DFT results

NiPt$_{2}$ (space group Pnma, orthorhombic)
functional: DFT-r2SCAN
magnetic moment per atom: 0.56 μ_B/atom

Na3Rh3PuS8 (space group R-3m)
functional: DFT-r2SCAN
magnitude of the Pu spin magnetic moment with spin-orbit coupling: 3.79 Bohr magnetons

SnS$_{2}$ (tin disulfide) (space group R-3m, rhombohedral)
functional: PET-OMAD-S+D3(BJ) (machine-learned potential)
enthalpy of formation: -0.60 eV atom⁻¹
measured: SnS2 (trigonal, P-3m1): formation enthalpy = -168 kJ/mol

LiAcSiO4 (space group Pnma)
functional: DFT-r2SCAN
lithium electric field gradient (V$_{zz}$): -0.22 ×10²¹ V/m²
lithium electric field gradient (EFG) asymmetry parameter: 0.59
magnitude of the Li quadrupole coupling constant: 0.208 MHz
max. NQR freq. (Li): 0.110 MHz
actinium electric field gradient (V$_{zz}$): 25.3 ×10²¹ V/m²
actinium electric field gradient (EFG) asymmetry parameter: 0.20

H$_{2}$Na$_{3}$O$_{6}$Os (space group P2$_{1}$/m, monoclinic)
functional: DFT-r2SCAN
bulk-to-shear modulus ratio: 2.24
longitudinal sound velocity v$_{L}$: 3.98 km/s
shear wave velocity: 2.11 km/s
mean sound speed: 2.35 km/s
Debye temp.: 311 K
minimum lattice thermal conductivity: 0.90 W/mK

GaPt$_{9}$Sc$_{2}$ (space group P4/mmm, tetragonal)
functional: MACE-MPA-0 (machine-learned potential)
enthalpy of formation: -0.86 eV atom⁻¹

Ga$_{2}$GeSe (space group I-42d, tetragonal), point defect V$_{\mathrm{Se}}$, in the growth regime where the defect forms most readily
functional: r2SCAN with HSE06 band edges
remark: further charges may be stable
ΔE$_{f}$(q = -4) with the Fermi energy at the VBM: 7.06 eV

calcium-ferrite-type CaGa2O4 (space group Pnma)
functional: DFT-HSE06
calculated E$_{g}$: 5.12 eV

orthorhombic-I ZrO2 (space group Pbca)
functional: DFT-r2SCAN
atomic volume: 11.8 Å³/atom
measured: ZrO2 (P21/c): volume = 11.73 Å³/atom (298 K, diffraction)

Np2O2Cl4F (space group C2/m)
functional: r2SCAN+U
number of 6d electrons per neptunium atom in filled states: 1.5
occupied Np 6d band center relative to the valence band maximum: -3.25 eV
number of 5f electrons per neptunium atom in filled states: 3.7
occupied Np 5f band center relative to the valence band maximum: -1.28 eV
number of 2p electrons per oxygen atom in filled states: 4.3
occupied O 2p band center relative to the valence band maximum: -3.24 eV

La2Cu3AgGa4 (space group P-4m2)
functional: DFT-r2SCAN
ρλ product along the least favorable axis: 16.2 ×10⁻¹⁶ Ω m²

CuHfS$_{3}$Tl (space group Cmcm, orthorhombic)
functional: DFT-r2SCAN
atomic volume: 21.4 Å³/atom

Hf$_{2}$Li$_{4}$S$_{6}$Ti (space group P2$_{1}$/m, monoclinic), spin polarisation off
functional: DFT-r2SCAN
ρ$_{calc}$: 4.88 g/cm³
energy of cohesion: 4.71 eV atom⁻¹
Fermi-level density of states: 0.407 per eV per atom

GeK$_{4}$Se$_{4}$ (space group P-43n, cubic), point defect Tb$_{\mathrm{K}}$, 24i Wyckoff site with reduced coordinates (0.09, 0.35, 0.87)
functional: r2SCAN+rVV10 with HSE06 band edges
unpaired electron count excluding 4f shells at charge +2: 0.00
unpaired electron count excluding 4f shells at charge +1: 1
unpaired electron count excluding 4f shells at charge 0: 0.00
unpaired electron count excluding 4f shells at charge -2: 0.00

Fe$_{66}$Co$_{7}$Zr$_{5}$B$_{22}$ glass
functional: DFT-r2SCAN
remark: a learned potential made the glass
volumetric mass density: 7.330 g/cm³
energy of formation: -0.028 eV atom⁻¹

TiAl (titanium aluminide) (space group I4$_{1}$/amd, tetragonal)
functional: DFT-r2SCAN
plasma frequency ω$_{p}$: 2.89 eV
rms band velocity at the Fermi level: 3.60 ×10⁵ m/s
resistivity–mean free path product (ρλ): 22.6 ×10⁻¹⁶ Ω m²
plasma frequency along the direction where it is lowest: 2.74 eV
ħω_p (max): 3.19 eV
resistivity scaling figure of merit ρλ for the best axis: 18.2 ×10⁻¹⁶ Ω m²

Na2HgF6 (space group Pnnm)
functional: DFT-r2SCAN
number of 5d electrons per mercury atom in filled states: 9.2
occupied Hg 5d band center relative to the valence band maximum: -5.47 eV
number of 2p electrons per fluorine atom in filled states: 5.6
occupied F 2p band center relative to the valence band maximum: -1.73 eV

Ir$_{3}$LiO$_{8}$ (space group P2$_{1}$/c, monoclinic)
functional: DFT-HSE06
calculated E$_{g}$^SOC: 0.10 eV
calculated direct gap E$_{g}$,dir with spin-orbit coupling included: 0.22 eV

PbCl$_{2}$(001)/hexagonal CdSe(11-20) junction, coincidence cell 3
functional: r2SCAN+rVV10 with HSE06 band edges
valence band discontinuity ΔE$_{v}$ (positive if higher in PbCl$_{2}$): -1.25 eV
conduction band discontinuity ΔE$_{c}$ (positive if higher in PbCl$_{2}$): 1.55 eV

Heusler AlCu$_{2}$Ti, point defect V$_{\mathrm{Al}}^{×}$, μ_Al at the Al-rich limit
functional: DFT-r2SCAN
remark: ends as Cu on Al's site beside a vacancy of Cu
energy of formation with atoms fixed at their unrelaxed positions: 3.08 eV
change in total magnetic moment: 0.0 Bohr magnetons

As$_{3}$CuO$_{8}$ (space group C2/m, monoclinic)
functional: DFT-r2SCAN
remark: has imaginary modes; without LO-TO splitting
highest-frequency Γ mode without LO–TO splitting: 940 1/cm

Ir$_{3}$Si$_{4}$(100) deposited on trigonal La$_{2}$O$_{3}$(01-11)
functional: r2SCAN+rVV10
remark: this method failed a lab check: work of separation
ideal work of separation: 1.80 J m⁻²

BrCu$_{6}$O$_{8}$Y (space group Fm-3m, cubic)
functional: DFT-r2SCAN
average second-order on-site IFC of Y atoms: 231 N/m
average second-order on-site IFC of Cu atoms: 253 N/m
average second-order on-site IFC of Br atoms: 23 N/m
average second-order on-site IFC of O atoms: 202 N/m

Hf$_{2}$Nb$_{3}$P$_{2}$ (space group C2/m, monoclinic)
functional: DFT-r2SCAN
elastic stiffness C44: 114 GPa
elastic stiffness C55: 93.9 GPa
elastic stiffness C66: 99.9 GPa
elastic stiffness C15: -3.6 GPa
elastic stiffness C25: 5.9 GPa
elastic stiffness C35: 25.4 GPa

BaNbO$_{6}$ScSr (space group Cm, monoclinic), biaxially strained by +0.5% in the (001) plane
functional: DFT-r2SCAN
maximum first-shell Sr–neighbour separation r$_{max}$: 3.139 Å
ε$_{zz}$ (z normal to the (001) plane): -0.339 %

Cl$_{9}$K$_{3}$Sb$_{2}$ (space group P-3m1, trigonal)
functional: r2SCAN+rVV10 shifted to the HSE06 gap
threshold energy for direct absorption of 1 per micrometer: 2.92 eV
calculated absorption edge offset above E$_{g}$: 0.16 eV
threshold energy for direct absorption of 10 per micrometer: 3.13 eV
coefficient of direct absorption for 589 nm light: 0.00 per μm
photovoltaic efficiency limit of a 0.5 μm film from direct optical transitions: 5.1 %

Cr$_{3}$MgS$_{8}$V (space group R3m, rhombohedral)
functional: DFT-r2SCAN
unit-cell parameter a: 7.088 Å
lattice parameter c: 16.81 Å

Rh$_{2}$SbY$_{2}$ (space group Immm, orthorhombic)
functional: DFT-r2SCAN
remark: metallic, and in good metals electrons carry most of the heat
κ$_{el}$ at 300 K from the Wiedemann–Franz relation: 22 W/mK
bulk-to-shear modulus ratio: 3.36
longitudinal sound velocity v$_{L}$: 4.56 km/s
shear wave velocity: 2.10 km/s
mean sound speed: 2.37 km/s
Debye temp.: 255 K
minimum lattice thermal conductivity: 0.64 W/mK

Ag2CdGeS4 (space group Pmn21)
functional: DFT-r2SCAN
number of 4d electrons per silver atom in filled states: 9.8
occupied Ag 4d band center relative to the valence band maximum: -3.03 eV
number of 4d electrons per cadmium atom in filled states: 10
occupied Cd 4d band center relative to the valence band maximum: -8.39 eV
number of 4s electrons per germanium atom in filled states: 1.2
occupied Ge 4s band center relative to the valence band maximum: -10.61 eV

MgPtSn$_{2}$ (space group P3m1, trigonal)
functional: DFT-r2SCAN
enthalpy of formation: -0.54 eV atom⁻¹

Ag$_{3}$Br$_{6}$Cl$_{2}$Os (space group C2/m, monoclinic)
functional: r2SCAN+rVV10
number of 3p electrons per chlorine atom in filled states: 5.5
DOS-weighted average of E − E$_{F}$ over occupied Cl 3p states: -3.19 eV

Cd$_{2}$Cs (space group Imma, orthorhombic)
functional: DFT-r2SCAN
ε$_{2}$^inter(0.5 eV): 35
ε$_{2}$^inter(0.75 eV): 19
ε$_{2}$^inter(1 eV): 16
ε$_{2}$^inter(1.25 eV): 12
ε$_{2}$^inter(1.5 eV): 10
ε$_{2}$^inter(2 eV): 13